Computed values

| Formula | Space group | System | Theory | Remark | Calculated E_g [eV] | experimental value |
|---|---|---|---|---|---|---|
| BaTiS3 | Cc | - | hybrid DFT (HSE06) | - | 0.6 | BaTiS3 (hexagonal room-temperature phase, P63cm): band gap = 0.3 eV (300 K, scanning tunnelling spectroscopy) |
| rock-salt CsH | - | - | HSE06@PBE | - | 3.2 | band gap = 4.4 eV (at zero pressure) |
| MgCdBeS3 | P3m1 | - | DFT (PBE) | - | 2.1 | - |
| RbGeS2 | C2/m | - | hybrid DFT (HSE06) | - | 2.7 | - |
| alpha-TeO2 | - | - | DD-r2SCANH with spin-orbit coupling | - | 4.7 | band gap = 3.69 eV (powder, 295 K, diffuse reflectance) |
| CoNiGe2 | P4/mmm | cell parameters taken from CoNiSi2 | WC | - | 0.0 | - |
| CuCd2I5 | P2_1/m | - | r2SCAN+rVV10 | - | 1.7 | - |
| SrBaTi2O6 | Fm-3m | - | hybrid DFT (HSE06) | - | 3.2 | Ba0.5Sr0.5TiO3 (alloy, Pm-3m): optical gap = 3.05 eV (film, spin-coated at 5500 rpm on Si(100), annealed 850 C, reflectance Tauc plot) |
| NaAlSe2 | I4/mcm | - | DD-RSH-CAM with spin-orbit coupling | - | 3.9 | - |
| KTl3Cl4 | P4/mmm | - | DD-RSH-CAM with spin-orbit coupling | - | 3.6 | - |
| ThPa3Co4Sn4 | I-42m | - | DFT (PBEsol) | - | 0.0 | - |
| zinc-blende BP | - | - | hybrid DFT (HSE06) | - | 2.0 | band gap = 2.0 eV (adamantine, 300 K) |
| BiSbTa2Se8 | - | two-dimensional crystal | HSEsol | doubtful: the step to a band edge, which was taken from another method's bands, may not hold here | 0.0 | - |
| Al2PAs | P3m1 | biaxially strained by +2.4% in the (0001) plane | hybrid DFT (HSE06) | - | 2.3 | - |
| CaCd2As2 | P-3m1 | cell parameters taken from CaCd2Sb2 | hybrid DFT (HSE06) | - | 0.4 | - |
| Th3Zr2Pt5Sn5 | R3m | - | DFT (r2SCAN) | - | 0.9 | - |
| VF2 | P4_2/mnm | - | DFT (PBE) | - | 1.3 | - |
| V3O5 | P-1 | - | r2SCAN+U | - | 0.5 | V3O5 (P2/c): optical gap = 0.62 eV (298 K) |
| cubic perovskite CsMgF3 | - | - | HSE06@PBE | - | 9.1 | - |
| HfTeSe | P3m1 | - | hybrid DFT (HSE06) | - | 0.4 | - |
| Li2PdC2 | P-3m1 | - | hybrid DFT (HSE06) | - | 0.4 | - |
| KTlTe2 | I4/mcm | - | HSEsol | - | 0.7 | - |
| K2NaRhF6 | Fm-3m | - | hybrid DFT (HSE06) | - | 4.5 | - |
| AuTeI | P2_1/c | - | r2SCAN+rVV10 | - | 1.0 | optical gap = 0.9 eV (approximate value, spectral reflectance) |